Simulation summary

Within r2SCAN meta-GGA, PtBaS6 (space group P-1) is found to have a V/N of 30.1 Å³/atom. CdAu2Ca5 (space group I4/mcm) was studied in r2SCAN meta-GGA, where its average volume of calcium atoms by Bader partitioning equals 17.5 Å³, its average volume of gold atoms by Bader partitioning equals 42.0 Å³ and its average volume of cadmium atoms by Bader partitioning equals 63.1 Å³. Within r2SCAN meta-GGA, InAu4Ba (space group C2/m) is found to have a mean Bader charge on barium atoms of 1.39 e, a mean Bader charge on gold atoms of -0.51 e and a mean Bader charge on indium atoms of 0.66 e. The (100) facet of V4Al2O9 (space group C2/c) (outermost layer Al2O3, subsurface O and, on the other side, outermost layer O, subsurface V2O2) was studied in r2SCAN+U, where its average surface energy equals 1.88 J m-2, its energy of occupied surface states above the valence band maximum equals 0.46 eV and its directionally averaged mean tensile surface stress f equals -0.8 N/m. Within r2SCAN meta-GGA, the (100) facet of AuBa (space group Pnma) (outermost layer Ba, subsurface Au) is found to have a surface energy of 0.60 J m-2. Within WC, NiCoAs (space group F-43m) is found to have a V/N of 12.9 Å³/atom. Within r2SCAN meta-GGA, InMg4Sr (space group Pmma) is found to have a CIELAB lightness of 89, a redness (a*) of 0.00, a CIELAB yellow-blue coordinate b* of -3 and a chroma in the CIE L*a*b* colour space of 3. C10H22O4SeSn2 (space group P-1) was studied in r2SCAN+rVV10, where its bulk modulus B0 equals 12 GPa. BaMnS2O8 (space group C2/m) was studied in r2SCAN+U, where its energy above hull (E_hull) equals 19 meV per atom and its ρ_calc equals 3.64 g cm⁻³. Within r2SCAN meta-GGA, PtRhRu2 (space group Pmma) is found to have a ΔEf of -0.01 eV per atom. Conduction electrons in AlNi2Zr2Sb (space group I-42d) was studied in r2SCAN + spin-orbit coupling (remark: The undoped crystal's own electrons and holes change the coefficient by 10 μV/K or more up to 10¹⁸ per cm³ at 600 K and up to 10¹⁹ at 900 K, and the second set's often at heavier doping and lower temperature too. Those values hang on the gap, and on giving electrons and holes the same relaxation time. HSE06 gives these bands a gap of 0.71 eV), where its maximum power factor divided by relaxation time at room temperature equals 15 ×10¹⁰ W/(m K² s), its maximum power factor divided by relaxation time at 600 K equals 37 ×10¹⁰ W/(m K² s) and its maximum power factor divided by relaxation time at 900 K equals 62 ×10¹⁰ W/(m K² s). Within r2SCAN meta-GGA, AmLaRa2O6 (space group I4/m) is found to have a magnetic moment per atom of 0.00 μB/atom. Cd on the Ga site (Cd_Ga) in AlGaRu4Sc2 (space group P4/mmm) (substitution level 1/4) was studied in r2SCAN meta-GGA, where its average DOS within approximately ±0.4 eV of the Fermi level equals 0.962 states/eV per atom. CuScInS4 (space group Imma) was studied in r2SCAN+rVV10, where its ρ_calc equals 4.13 g cm⁻³, its formation energy ΔEcp relative to the most competing phases equals 93 meV per atom, its cohesive energy of the solid equals 4.40 eV per atom and its electronic density of states at the Fermi level N(EF) equals 0.72 per eV per atom. Within r2SCAN meta-GGA, Al3RhY2LaSi2 (space group Amm2) is found to have an imaginary dielectric function ε2 (interband only) at 3 eV of 16 and an imaginary dielectric function ε2 (interband only) at 5 eV of 9.2. Within r2SCAN meta-GGA, SrSiN2 (space group I-42d) (in the unit cell of SrGeN2) is found to have a calculated band-gap energy of 3.57 eV. Experimentally, unstrained SrSiN2 (P21/c) has a band gap of 4.2 eV (powder, diffuse reflectance).